DFT results

Formula	Symmetry	Case	Theory	Remark	Result	expt.
Ag3GeS4	I-42m	-	r2SCAN+rVV10	-	total magnetic moment per atom 0.0 μ_B/atom	-
tetragonal Al$_2$HfV	P4/mmm	-	r²SCAN	-	400–700 nm absorption cross section per volume of a sphere in water in the small-particle limit 15 μm²/μm³; 700–1350 nm absorption cross section per volume of a sphere in water in the small-particle limit 4.8 μm²/μm³	-
monoclinic alumina(100) covered by tetragonal copper dialuminide (101)	-	-	r2SCAN+rVV10	-	minimum distance across the interface d$_{min}$ 2.05 Å; interface dipole potential 1.05 eV	-
cubic copper niobium sulfide (110) covered by cubic potassium selenide (110)	-	-	r2SCAN+rVV10	-	minimum distance across the interface d$_{min}$ 2.29 Å	-
KRb3Br2Cl2F4	Amm2	-	SG4	doubtful: it includes the strain energy of another functional's geometry	E$_{form}$ -1.8 eV/atom	-
tetragonal AgAuCa$_6$Ga$_4$	I4/mmm	-	r²SCAN	-	mean atomic volume 24 Å³/atom	-
tetragonal barium titanate (110)/tetragonal copper indium diselenide (110) heterostructure	-	-	r2SCAN+rVV10 with HSE06 band edges	-	hole barrier from BaTiO$_3$ into CuInSe$_2$ -2.55 eV; electron barrier from CuInSe$_2$ into BaTiO$_3$ -0.00612 eV	-
Au3Ag	I4/mmm	-	vdW-DF3-opt2	-	density of states N(E) averaged over approximately E$_F$ ± 0.2 eV 0.277 states/eV per atom; mean Fermi speed 12.14 10⁵ m/s	-
rhombohedral AcRbSe$_2$	R$\bar{3}$m	-	r2SCAN+rVV10	-	m$_e$* (DOS) 1.3 m_e; N$_c$ at 300 K 3.9e+19 per cm³; energy separation to the next conduction band 2.07 eV; hole effective mass 1.6 m_e; effective hole mass for density of states calculations 2.8 m_e; effective density of states in the valence band at 300 K 1.2e+20 per cm³	-
Ca3Dy2UN6	C2/m	-	r2SCAN shifted to the HSE06 gap	-	refractive index in the long-wavelength limit 2.53; ε$_{inf}$ 6.40; n(589 nm) 2.72; long-wavelength Δn 0.122; optical anisotropy Δn (589 nm) 0.159; Abbe number 8.3	-
tetragonal Ga$_2$Hf$_2$Ir	P4/mnc	-	r²SCAN	-	interband contribution to ε$_2$ at 3 eV 17; interband contribution to ε$_2$ at 5 eV 9.4	-
monoclinic Au$_2$Ba$_8$NiPd (10$\bar{1}$)	P2/m	2 Ba termination above 2 Ba and NiPdAu$_2$	r²SCAN	-	direction-averaged surface stress (tensile positive) 0.2 N/m	-
hexagonal In$_3$Ru$_2$Ti$_3$	P$\bar{6}$2m	-	r²SCAN	-	density of states N(E) averaged over approximately E$_F$ ± 0.2 eV 0.751 states/eV per atom	-
rhombohedral La$_3$S$_6$Y	R$\bar{3}$	hole-type charge carriers	r2SCAN + SOC	-	Seebeck coefficient α for a doping density of 1e+18/cm³ at 900 K 782 μV/K; Seebeck coefficient α for a doping density of 1e+19/cm³ at 900 K 584 μV/K; Seebeck coefficient α for a doping density of 1e+20/cm³ at 900 K 386 μV/K; Seebeck coefficient α for a doping density of 1e+21/cm³ at 900 K 194 μV/K	-
monoclinic CsPdRbSe$_2$	C2/m	C2/m ordered phase, 43% dissimilar pairs	PET-OMat-S (machine-learned potential)	-	energy relative to the C2/m ordering with 71% unlike pairs -2.267 meV/atom	-
Bi3TaO7	P-1	electrons	r2SCAN + SOC	-	Seebeck coefficient α for a doping density of 1e+18/cm³ at 900 K -756 μV/K; Seebeck coefficient α for a doping density of 1e+19/cm³ at 900 K -557 μV/K; Seebeck coefficient α for a doping density of 1e+20/cm³ at 900 K -358 μV/K; Seebeck coefficient α for a doping density of 1e+21/cm³ at 900 K -154 μV/K	-
rhombohedral CGe$_4$Si$_3$	R3m	biaxially strained by +3% in the (11$\bar{2}$0) plane	LAK	-	density of states N(E) averaged over approximately E$_F$ ± 0.2 eV 0.050 states/eV per atom	-
triclinic MnN$_4$Sr$_3$ (100)	P1	Sr termination above 2 N and, on the other side, Sr termination above N and Sr	r²SCAN	-	avg. surface energy γ$_s$ 0.83 J/m2; mean tensile surface stress averaged over in-plane directions 0.7 N/m	-
powellite (CaMoO$_4$)	-	uniaxial strain ∥ [110]: +1.5%	HSE06	-	mean atomic volume 13 Å³/atom	unstrained CaMoO4 (I41/a): volume 12.98 Å³/atom (diffraction)
rhombohedral AlGa$_3$O$_6$	R$\bar{3}$	-	r2SCAN + SOC	-	valence-band spin-splitting energy 0.00 meV; coefficient α of the SOC-induced valence-band spin splitting 0.00 eV Å; energy separation of the spin-split conduction bands 0.00 meV; k-linear conduction-band spin-splitting coefficient 0.00 eV Å	-
orthorhombic Ag$_2$GeSe$_4$Sr	I222	negative charge carriers (e⁻)	HSE06 + SOC	-	Seebeck coefficient α for a doping density of 1e+18/cm³ at 300 K -375 μV/K; Seebeck coefficient α for a doping density of 1e+19/cm³ at 300 K -197 μV/K; Seebeck coefficient α for a doping density of 1e+20/cm³ at 300 K -69 μV/K; Seebeck coefficient α for a doping density of 1e+21/cm³ at 300 K -46 μV/K	-
rhombohedral AgPd$_3$Sr$_2$	R$\bar{3}$m	-	r²SCAN	-	Bader partial charge averaged over Sr sites 1.31 e; Bader partial charge averaged over Pd sites -0.74 e; Bader partial charge averaged over Ag sites -0.40 e	-
trigonal Pt$_2$SSe$_5$W	P3m1	-	LDA	doubtful: it includes the strain energy of another functional's geometry	E$_{form}$ -0.3 eV/atom	-
glassy SiCN (atomic ratio Si:C:N = 62:18:20, 2.272 g/cc)	-	-	r2SCAN+rVV10	a learned potential made the glass	Young's modulus E 133.972 GPa; mean bond distance 2.008 Å; energy of formation -0.098 eV/atom; p -5.883 GPa	-